Formula & Space group & System & Method & Result & observed \\
\hline
rhombohedral PtTe & R$\bar{3}$m & - & Eliashberg theory (on r²SCAN's linear response, with PBEsol's spin-orbit correction) & Sommerfeld coefficient γ in r2SCAN, with any correction for spin-orbit coupling 3.05 mJ/(mol K²); superconducting temperature by anisotropic Eliashberg theory in r2SCAN, with any correction for spin-orbit coupling 0.3 K; electron-phonon coupling λ in r2SCAN, with any correction for spin-orbit coupling 0.43; superconducting temperature by isotropic Eliashberg theory in r2SCAN, with any correction for spin-orbit coupling 0.3 K; London penetration depth without defects in r2SCAN, with any correction for spin-orbit coupling 43 nm; coherence length without defects in r2SCAN, with any correction for spin-orbit coupling 2860 nm & Sommerfeld coefficient 3 mJ/(mol K²) (from 0.63 to 2.3 K, from the heat capacity, on a single crystal) \\
orthorhombic dimolybdenum carbide & Pbcn & - & r²SCAN with the coupling to phonons & Sommerfeld coefficient γ in r2SCAN, with any correction for spin-orbit coupling 6.40 mJ/(mol K²) & Sommerfeld coefficient 5.61 mJ/(mol K²) (at a low temperature, from the heat capacity, on a polycrystal) \\
cubic molybdenum & Im$\bar{3}$m & - & r²SCAN with the coupling to phonons & Sommerfeld coefficient γ in r2SCAN, with any correction for spin-orbit coupling 1.82 mJ/(mol K²) & Sommerfeld coefficient 1.84 mJ/(mol K²) \\
AlB2-type ScB2 & P6/mmm & spin-orbit: if heavy & r²SCAN with the coupling to phonons & Sommerfeld coefficient γ in r2SCAN, with any correction for spin-orbit coupling 2.62 mJ/(mol K²) & Sommerfeld coefficient 2.199 mJ/(mol K²) \\